First-principles data

monoclinic CsSnCl3 in P21/c, (011) surface, ending in Cl over Cl and 2 Cs, from the bulk band edges; HSE; surface ionisation energy 6.16 eV [experimental value: CsSnCl3 (Pm-3m): surface ionisation energy 6.44 eV (film, UPS aligned with DFT DOS)]
La2Zn2O5 in Pnma, Zr on La's site, in the growth that favours it most; r²SCAN with HSE06 band edges; charge-state +1 formation energy (EF at the VB maximum) -0.43 eV; charge-state -1 formation energy (EF at the VB maximum) 5.13 eV
BiRuSe in P21/c, S on Se's site, in the growth that favours it most; r²SCAN with HSE06 band edges; charge-state +2 formation energy (EF at the VB maximum) 0.53 eV; charge-state 0 formation energy (EF at the VB maximum) 0.14 eV
LaGaGe in P3m1; r²SCAN; plasma energy 2.06 eV; rms Fermi velocity ⟨v_F²⟩^(1/2) 4.82 ×10⁵ m/s; bulk resistivity × electron mean free path 59.4 ×10⁻¹⁶ Ω m²; plasma frequency along the direction where it is lowest 1.79 eV; ħω_p (max) 2.18 eV; best-axis ρλ 55.6 ×10⁻¹⁶ Ω m²
BaAg2SnTeS3 in P1; r²SCAN + spin-orbit coupling (remark: The undoped crystal's own electrons and holes change the coefficient by 10 μV/K or more up to 10¹⁸ per cm³ at 900 K, and the second set's often at heavier doping and lower temperature too. Those values hang on the gap, and on giving electrons and holes the same relaxation time. r2SCAN usually makes a gap too narrow. HSE06 gives these bands a gap of 1.31 eV); intrinsic Seebeck coefficient along the direction of highest electrical conductivity at 600 K 34 μV/K; intrinsic Seebeck coefficient along the direction of highest electrical conductivity at 900 K 160 μV/K; undoped Seebeck coefficient along the second-best conducting direction at 600 K -44 μV/K; undoped Seebeck coefficient along the second-best conducting direction at 900 K 85 μV/K; undoped Seebeck coefficient along the third-best conducting direction at 600 K -183 μV/K; undoped Seebeck coefficient along the third-best conducting direction at 900 K -20 μV/K
Ca3Mg2Al in P4/mmm; HSE; V/N 29.5 Å³ per atom
Y3SbO3 in C2/m; r²SCAN + spin-orbit coupling (remark: The undoped crystal's own electrons and holes change the coefficient by 10 μV/K or more up to 10¹⁸ per cm³ at 600 K and up to 10¹⁹ at 900 K, and the second set's often at heavier doping and lower temperature too. Those values hang on the gap, and on giving electrons and holes the same relaxation time. r2SCAN usually makes a gap too narrow. HSE06 gives these bands a gap of 0.95 eV); undoped electrical conductivity over relaxation time at 600 K 0.036 ×10¹⁸ per Ω m s; undoped electrical conductivity over relaxation time at 900 K 0.52 ×10¹⁸ per Ω m s
VCoNiRh in Pmmm; r²SCAN; width of the hyperbolic frequency range 0.00 eV; absorptive part ε2 of the interband dielectric function averaged from 800 to 2500 nm 53
Hf2Pt9In in P4/mmm; r²SCAN; electron occupation of the 5d subshell per hafnium atom 2.9; occupied Hf 5d band center relative to the Fermi level -3.89 eV; electron occupation of the 5d subshell per platinum atom 9.0; occupied Pt 5d band center relative to the Fermi level -3.51 eV; electron occupation of the 5s subshell per indium atom 1.2; occupied In 5s band center relative to the Fermi level -6.31 eV
MnScGaS4 in Pnma; r²SCAN; stiffness coefficient c11 108 GPa; stiffness coefficient c12 46.8 GPa; stiffness coefficient c13 48.0 GPa; stiffness coefficient c22 110 GPa; stiffness coefficient c23 47.6 GPa; stiffness coefficient c33 146 GPa
Ba4SbTe2Cl in I4/mmm; GGA-PBEsol; orientationally averaged effective hole mass (harmonic average) 0.308 m₀; VRH shear modulus G 16.61 GPa; modulus of elasticity (Hill average) 41.81 GPa; elastic stiffness constant C11 76.12 GPa; elastic stiffness constant C12 8.05 GPa
CaMgNp2O8 in Cmmm; r²SCAN; V/N 13.4 Å³ per atom
LaTiN2 in R-3m; GGA-PBEsol; ΔEf -1.50 eV/atom
Ba2GdNbO6 in I4/m; HSE; V/N 15.3 Å³ per atom [experimental value: volume 15.33 Å³/atom (diffraction)]
CsRbCu2ZrSe4 in P2; r²SCAN+rVV10; hole effective mass perpendicular to the ab plane 1.1 m₀; effective mass of holes in the a direction 4.1 m₀; hole mass along the b-axis 11 m₀
KUWO6 in Imma; r²SCAN+U; magnetic moment per atom 0.00 μ_B/atom
Tl2CeUS4 in P2/m; r²SCAN+rVV10; E above hull 57 meV atom⁻¹; energy of cohesion 4.92 eV/atom; mass per unit volume 6.87 g/cc; ΔEf with SOC -1.448 eV/atom
BiCoTeO6 in P-31c; r²SCAN+U; mean Bader atomic volume of bismuth 17.6 Å³; mean Bader atomic volume of cobalt 7.2 Å³; mean Bader atomic volume of tellurium 8.6 Å³; mean Bader atomic volume of oxygen 13.0 Å³
Zr2MoPd in Fm-3m; r²SCAN; calculated energy band gap 0.00 eV
fluorite-type PtAl2 in Fm-3m, +1.2% uniaxial strain along [111]; rev-vdW-DF2; lowest optical phonon frequency at Γ (imaginary shown as negative) 225.6 cm^-1
Si2BAs in C222; r²SCAN; V/N 16.2 Å³ per atom
Ti(10-11) (P63/mmc) on top of Li2O(111) (Fm-3m); r²SCAN+rVV10 with HSE06 band edges (remark: this method failed a lab check: a barrier's change between two metals on one substrate); n-type barrier height 2.44 eV; p-type barrier height 4.23 eV
Sr2MgCu4Si3 in P-4m2; r²SCAN; imaginary part of the interband dielectric function at 3 eV 9.6; imaginary part of the interband dielectric function at 5 eV 6.4
BaSr5Si2O10 in Fmm2, -1.2% biaxial strain in the (001) plane; GW (G0W0@r²SCAN); calculated Eg^dir 5.683 eV